DFT results

Within r²SCAN, monoclinic Pb4STe3 (C2/m) (uniaxial strain ∥ [010]: -1.5%) (remark: without LO-TO splitting) is found to have a highest Γ-point phonon frequency of 158 cm-1. Measurements on unstrained MgO (rocksalt, Fm-3m) find a highest zone-centre phonon of 396 cm⁻¹ (single crystal, 300 K, infrared spectroscopic ellipsometry). Within GGA-PBEsol, rhombohedral MgO (R3m) (same cell size and shape as ZnO) (remark: without LO-TO splitting) is found to have a highest Γ-point phonon frequency of 660 cm-1. orthorhombic ZrGe (Cmcm) was studied in GGA-PBEsol (remark: without LO-TO splitting), where its highest Γ-point phonon frequency equals 254 cm-1. Within r2SCAN+U, orthorhombic CoCu2O3 (Pmmn) (remark: without LO-TO splitting) is found to have a highest Γ-point phonon frequency of 568 cm-1.